First-principles data

YPd4Au5 (space group C2/m) | r²SCAN | Y-site V_zz 1.46 ×10²¹ V/m² | η of the EFG at Y 0.41
Zr2PbGeS6Se2 (space group Cm) | HSE06+D3(BJ) | calculated electronic band gap 1.08 eV
Ti2NbIr (space group P4_2/mmc) | r²SCAN | maximum sphere-projected spin moment 0.34 μB | mean spin-splitting energy over the uppermost 1 eV of the occupied bands 0.072 eV | average spin splitting in the lowest 1 eV of unoccupied states 0.12 eV | altermagnetic stabilisation energy, min E_other − min E_AM 2.8 meV per magnetic atom
Ca3RhC4 (space group C2/m) | r²SCAN | mean imaginary dielectric constant ε₂ due to interband transitions at wavelengths of 800 to 2500 nm 4.6
C (space group Fd-3m), vacancy next to a vacancy | r²SCAN | (2+/1+) charge transition level above the VBM -0.17 eV | (1+/0) charge transition level above the VBM 0.64 eV | (0/1−) charge transition level above the VBM 1.82 eV | (1−/2−) charge transition level above the VBM 2.59 eV
CsAgCuCl4 (space group P2_1/m) | r2SCAN+rVV10 | V/N 26.3 Å3/atom
Ca5VN5 (space group Pbcm) | r²SCAN | band center of the strongest IR absorption 678 cm⁻¹ | highest infrared intensity among the vibrational modes 2084 km/mol | combined IR intensity of all vibrational modes 12249 km/mol | highest infrared-active longitudinal optical mode frequency 820 cm⁻¹
zincblende AlAs, migration of the argon interstitial, net charge 0 | CCSD(T) embedded in RPA+ | migration energy barrier for 3D percolation 1.19 eV
VNb2S3Se3 (space group P3m1), keeping the TaNb2S3Se3 lattice | r2SCAN+rVV10 | magnetic moment 0.13 μB/atom
rhombohedral Cs4PbBr6, r2SCAN+rVV10 optimized structure | LAK | calculated electronic band gap 4.33 eV; vs experimental value: optical gap 3.9 eV (Pb2+ A-band transition energy)
non-crystalline Al-Si-O-N (cation ratio Al:Si = 65:35, N/(N+O) = 0.25) | r2SCAN with HSE06's shift (remark: a learned potential made the glass) | calculated E_g (Tauc) 5.317 eV | RI at 633 nm 1.731
ZnRuTeO6 (space group P4_2nm) | r²SCAN | in-plane (ab) electron effective mass 2.7 mₑ | electron effective mass along c 23 mₑ
MoFe4Ir (space group F-43m) | r2SCAN+SOC | orbital moment of Mo for a-axis magnetisation -0.030 μB | orbital moment of Fe for a-axis magnetisation 0.088 μB | orbital moment of Ir for a-axis magnetisation 0.073 μB
NaLi2MoF6 (space group R-3), -1.5% uniaxial strain along [0001] | HSE06 | V/N 12.1 Å3/atom
Ca2OCl2 (space group R-3m) | HSE06 | calculated direct band gap 6.30 eV
PdPt5 (space group C2/m) | SG4 | density of states N(E) averaged over approximately E_F ± 0.2 eV 1.757 states/eV per atom
SrAuIn (space group Pnma), under biaxial strain of +0.75% in the (001) plane | r²SCAN | V/N 26.4 Å3/atom
NiRh6Ir2 (space group P-1) | r²SCAN | nickel 3d density of states at the Fermi energy per eV per nickel atom 1.20 | rhodium 4d density of states at the Fermi energy per eV per rhodium atom 1.26 | iridium 5d density of states at the Fermi energy per eV per iridium atom 1.21
Ti3VRh4 (space group I4/mmm) | r²SCAN (remark: doubtful) | Voigt–Reuss–Hill shear modulus 67.92 GPa | VRH Young's modulus 183.5 GPa | elastic modulus C11 317.9 GPa | elastic modulus C12 107.9 GPa | elastic modulus C13 177.0 GPa | elastic modulus C33 286.7 GPa
CrMoTe4 (space group P1) | r2SCAN+rVV10 | bulk modulus B 32 GPa
Ba2CaRe2N6 (space group C2/m) | r²SCAN | V/N 18.5 Å3/atom
Er5Tl3 (space group P6_3/mcm) | r²SCAN | interband contribution to ε_2 at 0.5 eV 43 | interband contribution to ε_2 at 0.75 eV 35 | interband contribution to ε_2 at 1 eV 23 | interband contribution to ε_2 at 1.25 eV 23 | interband contribution to ε_2 at 1.5 eV 23 | interband contribution to ε_2 at 2 eV 18
Sc2AgGa3 (space group Pmm2), at 12 GPa | r²SCAN | cell parameter a 3.058 Å | b-axis lattice constant 4.292 Å | cell parameter along the c axis 7.395 Å | ρ 6.963 g cm⁻³ | average nearest-neighbor distance 2.586 Å | shortest Ga–X distance (X in the first shell) 2.441 Å
Sr3WO6 (space group R-3), V on W's site, site 3a at 0 0 0 | r2SCAN with HSE06 band edges (remark: further charges may be stable) | 0–0 transition energy for electron capture starting from charge state 0 3.33 eV | d_FC (electron capture, initial charge state 0) 1.32 eV | average vibrational quantum for electron capture by a centre of charge 0 53 meV | lower-bound Huang-Rhys factor for capture of an electron by the defect with charge 0 24.7 | classical barrier for electron capture by multiphonon emission at a center of charge 0 0.77 eV | emission peak energy for radiative electron capture in charge state 0 2.02 eV